Calculated properties

the trigonal GaBAs<sub>2</sub> (11-20) surface in No. 156 (t<sub>film</sub> = 3.7 Å) was studied in PBEsol, where its surface electron affinity χ equals 4.2 eV.
Within r2SCAN, the orthorhombic FrCuO (100) surface in No. 63 (t<sub>film</sub> = 12.2 Å) is found to have a surface electron affinity χ of 1.3 eV.
the cubic perovskite CsSrF<sub>3</sub> (110) surface (top layer half a layer of F, then CsSrF, from the bulk band edges) was studied in r2SCAN, where its surface electron affinity χ equals 0.7 eV.
Within r2SCAN, the (010) surface of ZnBe2Se3 in Cc (ending in ZnBeSe over Se, from the bulk band edges) is found to have a surface electron affinity χ of 2.9 eV.
Within r2SCAN, the (11-20) surface of Na2TiF6 in P321 (ending in Na over Na2F4, from the bulk band edges) is found to have a surface electron affinity χ of 3.0 eV.
The (100) surface of Ge2MoO6 in C2/c (ending in half a plane of O over Ge, half a plane of O and O, from the bulk band edges) was studied in HSE06, where its surface electron affinity χ equals 5.1 eV.
the orthorhombic Sr<sub>2</sub>Ge (100) surface in No. 62 (top layer Sr, then Sr and 2 Ge, from the bulk band edges) was studied in r2SCAN, where its surface electron affinity χ equals 1.6 eV.
In the lab, ZrSe2 (P-3m1) shows a surface electron affinity of 5.02 eV ((001) face, photoemission threshold minus known band gap). Within HSE06+D3, an atomically thin sheet of hexagonal ZrSe<sub>2</sub> in No. 187 (thickness of 2 layers) is found to have a surface electron affinity χ of 5.5 eV.